PBE run on orthorhombic CsBaInSe3 (Cmcm, orthorhombic) finished: theoretical band gap = 1.10 eV
LAK run on hexagonal La2O3 (P-3m1, trigonal), -3.6% uniaxial deformation along [0001] finished: theoretical band gap = 4.13 eV [experiment: unstrained La2O3 (P-3m1): band gap 5.5 eV]
HSE06 run on niningerite (MgS) finished: theoretical band gap = 3.81 eV
MS2 run on zinc blende Si0.5Sn0.5 finished: theoretical band gap = 0.92 eV
PBE0 run on tetragonal ordered AlAs0.5Sb0.5 (P-4m2, tetragonal) finished: theoretical band gap = 1.97 eV
GW (G0W0@PBEsol) run on wurtzite GaP, +2.4% uniaxial deformation along [11-20] finished: theoretical band gap = 1.72 eV [experiment: GaP (P63mc): band gap 2.19 eV (nanostructure, film, 10 K, photoluminescence excitation)]
r²SCAN run on tetragonal TiTcSi4 (P4/mmm, tetragonal) finished: theoretical band gap = 0.00 eV
r²SCAN run on Ca2BeSi3N6 (P1) finished: theoretical band gap = 3.67 eV
HSE06 run on RbTl2BSe3 (P21/m) finished: theoretical band gap = 1.70 eV
r²SCAN run on tetragonal TiGa2 (I4/mmm, tetragonal) finished: theoretical band gap = 0.00 eV
r²SCAN+U+rVV10 run on (NO2)CoNF4 (P2/m) finished: theoretical band gap = 2.70 eV
HSE06+D3(BJ) run on orthorhombic Ba2SnTiO6 (Amm2, orthorhombic), +1.5% uniaxial deformation along [001] finished: theoretical band gap = 3.88 eV
revPBE run on Ca2N (R-3m), +1.5% biaxial strain in the (0001) plane finished: theoretical band gap = 0.00 eV
AM05 run on L12 ScAl3 finished: theoretical band gap = 0.00 eV
HSE06@PBE run on HAlO2 (Cmc21), +1.6% biaxial strain in the (010) plane, other dimensions held finished: theoretical band gap = 7.04 eV
HSE06 run on LiAsO2 (P21/c) finished: theoretical band gap = 5.10 eV
GW (G0W0@LDA) run on trigonal CaGaSiH (P3m1, trigonal) finished: theoretical band gap = 0.68 eV
r²SCANh run on orthorhombic LiAlS2 (Pmc2_1, orthorhombic) finished: theoretical band gap = 4.51 eV
HSE06 run on tetragonal BaLaFeO4 (I4mm, tetragonal) finished: theoretical band gap = 3.48 eV
r²SCAN run on CoNiBeSi (P42/mmc) finished: theoretical band gap = 0.00 eV
HSE06 run on MgMo3S4 (P1) finished: theoretical band gap = 1.96 eV
HSE06 run on tetragonal Rb2SbCl6 (P4/mmm, tetragonal) finished: theoretical band gap = 0.17 eV
HSE06@PBE run on rhombohedral RbBiS2 (R-3m, rhombohedral), lattice fixed to that of KBiS2 finished: theoretical band gap = 1.99 eV [experiment: unstrained RbBiS2 (R-3m): band gap 1.36 eV (300 K, thermal gap)]
PBEsol run on rhombohedral NaInF2 (R-3m, rhombohedral) finished: theoretical band gap = 0.00 eV
G0W0 with spin-orbit coupling run on rhombohedral Cd5Te4Cl2 (R3m, rhombohedral) finished: theoretical band gap = 1.66 eV
HSE06 run on cubic Sr2CoSeO6 (Fm-3m, cubic) finished: theoretical band gap = 2.13 eV
GW (G0W0@PBE) run on GaAs finished: theoretical band gap = 0.99 eV [experiment: band gap 1.43 eV (zincblende)]
PBEsol run on 2H-SiC, (11-20) in-plane biaxial strain of -1.6% finished: theoretical band gap = 2.07 eV [experiment: unstrained SiC (2H, P63mc): band gap 3.3 eV (298 K, indirect, approximate)]
r²SCAN run on hexagonal Ta3W2Si3C (P6_3/mcm, hexagonal) finished: theoretical band gap = 0.00 eV
HSE06 run on rhombohedral KScTe2 (R3m, rhombohedral) finished: theoretical band gap = 1.61 eV
HSE06 run on monoclinic LiBi4Sb4InTe14 (P2/m, monoclinic) finished: theoretical band gap = 0.00 eV
PBEsol run on α-Zr2N2S finished: theoretical band gap = 0.53 eV [experiment: Zr2N2S (P63/mmc): optical gap 2.9 eV (film, nanostructure, 99 nm, ellipsometry)]